Task: estimate the r2SCAN+U+rVV10 result for Rb2AgFeCl6 (space group R-3m).
Answer: net magnetization 0.00 Bohr magnetons per atom

Q: What does r2SCAN+rVV10 give for Mg2Cd2TeS3 (space group Pmc21, orthorhombic)?
A: The net magnetization is 0.00 Bohr magnetons per atom.

Task: estimate the rev-vdW-DF2 result for a 2D form of HfVSe4 (space group C2/m, monoclinic) (1-layer slab).
Answer: net magnetization 0.19 Bohr magnetons per atom

Task: estimate the r2SCAN meta-GGA result for Sr2ZnGe2O7 (space group P-421m).
Answer: net magnetization 0.00 Bohr magnetons per atom

Q: What does r2SCAN meta-GGA give for Cs2NaYH6 (space group Fm-3m, cubic)?
A: The net magnetization is 0.00 Bohr magnetons per atom.

Q: What does DFT (PBE) give for Tl2TeBr6 (space group Fm-3m, cubic)?
A: The net magnetization is 0.00 Bohr magnetons per atom.

Q: What does r2SCAN meta-GGA give for CaHgO2 (space group R-3m, rhombohedral)?
A: The net magnetization is 0.00 Bohr magnetons per atom.

Q: What does r2SCAN+U give for Ba3NiO5 (space group I4/mcm)?
A: The net magnetization is 0.44 Bohr magnetons per atom.

Q: What does r2SCAN+rVV10 give for Cs5Rb3Eu4Cl16 (space group Pmc21, orthorhombic) (remark: the magnetic order is undecided)?
A: The net magnetization is 1.00 Bohr magnetons per atom.

Q: What does r2SCAN meta-GGA give for CaAl2Si2-type BaCd2As2?
A: The net magnetization is 0.00 Bohr magnetons per atom.

Task: estimate the r2SCAN+rVV10 result for CsGeBi (space group P63mc).
Answer: net magnetization 0.00 Bohr magnetons per atom

Q: What does r2SCAN+rVV10 give for VO2F (space group P212121, orthorhombic)?
A: The net magnetization is 0.00 Bohr magnetons per atom.

Q: What does r2SCAN meta-GGA give for Y2Co7B3 (space group P6/mmm, hexagonal) (remark: the magnetic order is undecided)?
A: The net magnetization is 0.47 Bohr magnetons per atom.
In experiments on Y2Co7B3 (P6/mmm), the saturation moment per atom is 0.1767 μB (polycrystal, 4.2 K, magnetisation to 9 T).

Q: What does r2SCAN meta-GGA give for Pr2Ta2O7Cl2 (space group C2/m) (remark: 4f moments left out)?
A: The net magnetization is 0.00 Bohr magnetons per atom.

Q: What does r2SCAN+rVV10 give for CsPS3 (space group R3, rhombohedral)?
A: The net magnetization is 0.00 Bohr magnetons per atom.

Q: What does r2SCAN meta-GGA give for GdFe3B2 (space group P6/mmm, hexagonal)?
A: The net magnetization is 0.35 Bohr magnetons per atom.